Calculated properties

According to r2SCAN meta-GGA, monoclinic Sr2Al(CO3)F5 (space group P2_1/c) has a Sr RMS displacement per axis at 0 K of 0.041 Å, an Al RMS displacement per axis at 0 K of 0.045 Å, a C RMS displacement per axis at 0 K of 0.052 Å, an O RMS displacement per axis at 0 K of 0.062 Å and a F RMS displacement per axis at 0 K of 0.064 Å.

At the r2SCAN meta-GGA level, orthorhombic Ti5C4O (space group Immm) shows an intraband plasma frequency of 4.26 eV, a root-mean-square Fermi velocity of 5.14 ×10⁵ m/s, a ρ_0λ product of 15.0 ×10⁻¹⁶ Ω m², a smallest intraband plasma frequency of 2.68 eV, a maximum Drude plasma frequency of 5.45 eV and a resistivity–mean free path product along the best axis of 10.0 ×10⁻¹⁶ Ω m².

At the r2SCAN meta-GGA level, L12 VPd3 shows a V 3d partial density of states at the Fermi level per eV per V atom of 2.15 and a Pd 4d partial density of states at the Fermi level per eV per Pd atom of 0.42.

At the r2SCAN meta-GGA level, tetragonal TaRhPd6 (space group I4/mmm) shows a DOS(E_F) of 0.72 per eV per atom.

At the r2SCAN meta-GGA level, In2Ga3As5 (space group I-4m2) shows a lowest zone-center optical phonon frequency (negative if imaginary) of 48.34 1/cm, a direction-averaged lattice contribution to the thermal conductivity at room temperature of 17.96 W/m·K, a κ_lat ⊥ c at room temperature of 20.42 W/m·K and a directionally averaged lattice thermal conductivity at room temperature without isotope scattering of 18.09 W/m·K.

At the DFT-LDA level, tetragonal HgTa2O6 (space group P4_2/mnm) shows a computed minimum direct band gap of 2.314 eV.

At the r²SCAN, against HSE06's band edges level, the point defect Mg_{i} in rhombohedral BaCa6O(PO4)4 (space group R-3m) shows a donor energy level below the bottom of the conduction band of 1.67 eV and a depth of the defect's deepest level from the nearer band edge of 1.67 eV.

According to r2SCAN meta-GGA, rhombohedral Tl4CdF6 (space group R-3c) has an E_f of -2.0 eV per atom.

According to r2SCAN meta-GGA, tetragonal BeCdGe2P4 (space group I-4) (calculated at 300 K) has a phonon frequency at which cumulative κ_lat reaches 50% of the total of 47 1/cm and a phonon frequency at which cumulative κ_lat reaches 90% of the total of 110 1/cm.

At the r²SCAN with HSE06 band edges level, O vacancy in gamma-Ca2SiO4 (space group Pnma) (site 8d at 0.16 0.56 0.3, in the growth that favours it most) (remark: further charges may be stable) shows an E_f(q = +2, E_F = E_VBM) of -5.32 eV, an E_f(q = +1, E_F = E_VBM) of -2.08 eV and an E_f(q = 0, E_F = E_VBM) of 1.16 eV.

According to Boltzmann equation in r²SCAN, monoclinic SrYScTe4 (space group P2/m) has a coherence fraction κ_C/(κ_P + κ_C) at room temperature from r2SCAN BTE calculations of 3.88 %, a max/min LTC anisotropy at room temperature (DFT-r2SCAN + BTE) of 1.95, a lowest directional κ_L at room temperature (r2SCAN, phonon BTE) of 1.70 W/m·K, an average relative linewidth ⟨Γ/ω⟩ at room temperature from the r2SCAN phonon Boltzmann equation of 1.73 % and an orientationally averaged κ_lat at room temperature from r2SCAN of 2.72 W/m·K.

According to r²SCAN0, tetragonal CeRu2Si2 (space group I4/mmm) has a V/N of 17 Å³ per atom. As measured, CeRu2Si2 (I4/mmm) has a volume of 17.15 Å³/atom (diffraction).

According to r2SCAN meta-GGA, Y6AgSi2S14 (space group P1) has a zz component of the Ag electric-field-gradient tensor in its principal axis system of -5.90 ×10²¹ V/m² and an electric field gradient asymmetry η at the silver nucleus of 0.29.

According to r2SCAN meta-GGA, the (001) facet of tetragonal LaMnIrSi2 (space group I-4m2) (outermost layer a half-occupied layer of La, subsurface Si) has a surface energy of 1.6 J/m².

At the r2SCAN meta-GGA level, tetragonal Ca4BiS2I (space group I4/mmm) shows a max. Γ phonon freq. (computed cell) of 232.5 1/cm.

At the r²SCAN+rVV10 level, the rhombohedral Cr2O3 (01-12)/hexagonal GaN (11-20) interface shows an interface separation energy of 2.93 J/m², a shortest interatomic distance across the interface of 1.93 Å and a dipole-induced potential shift at the interface of -0.176 eV.

At the r2SCAN meta-GGA level, rhombohedral Gd3Ag2Al7 (space group R-3m) shows a magnetization of 1.10 T and a Fermi-level spin polarization of -19 %.

At the r2SCAN meta-GGA level, monoclinic KNpO2(NO3)3 (space group C2/c) shows a shortest N–O distance of 1.21 Å, a shortest Np–O distance of 1.75 Å and a shortest K–O distance of 2.82 Å.

According to r2SCAN meta-GGA, cubic KBa4B3N6 (space group Im-3m) has an E_above_hull of 0.0 meV/atom, a cohesive energy E_c of 5.17 eV per atom and a mass density of 4.49 g cm⁻³.

According to HSE06 hybrid DFT, trigonal Rb2GdYTe4 (space group P-3m1) has a computed minimum direct band gap of 2.01 eV and a computed energy gap including spin-orbit interaction of 1.74 eV.

At the HSE06+D3 level, delafossite LaCuO2 (space group R-3m) shows a computed band gap E_g of 3.9 eV.

According to r2SCAN meta-GGA, tetragonal LaCu2InSi (space group P4/nmm) has a free-carrier plasma energy without interband screening of 5.05 eV, a lowest unscreened intraband plasma energy over electric-field directions of 4.58 eV, a lowest volume plasmon energy E_p of 13.61 eV, a solar absorptivity of the opaque material of 44 %, a luminous transmittance of a 10 nm thick film of 28 % and a hyperbolic bandwidth of 0.00 eV.

At the r2SCAN meta-GGA level, triclinic Ta2Te4O13 (space group P-1) shows a computed min. direct gap (incl. SOC) of 3.43 eV.

According to r²SCAN+rVV10, monoclinic Ba8Rh2Au (space group C2/m) has a zz component of the Rh electric-field-gradient tensor in its principal axis system of 4.37 ×10²¹ V/m² and an electric field gradient asymmetry η at the rhodium nucleus of 0.54.